Compound	Space group	System	measured	Method	Volume per atom [Å^3/atom]
NaAgTeI₆	#146	-	-	PET-OMat-S+D3(BJ) (machine-learned potential)	36
Hf₄CoGa	#97	-	-	r²SCAN	19
Cs₂SeI₂Br₄	#139	-	-	r2SCAN+rVV10	37
C₇H₁₅ClN₂O	#4	-	-	r2SCAN+rVV10	9
melilite-type Ba₂ZnGe₂OS₆	-	-	volume = 24.96 Å³/atom (diffraction)	r²SCAN	25
Zr35TaReAl17C18	P3m1	-	-	r²SCAN	17
Ca₅(BO₃)₃Br	#20	-	-	PBE0	13
MgScAl₆	#123	(001)-plane biaxial strain: -1%	-	rev-vdW-DF2	17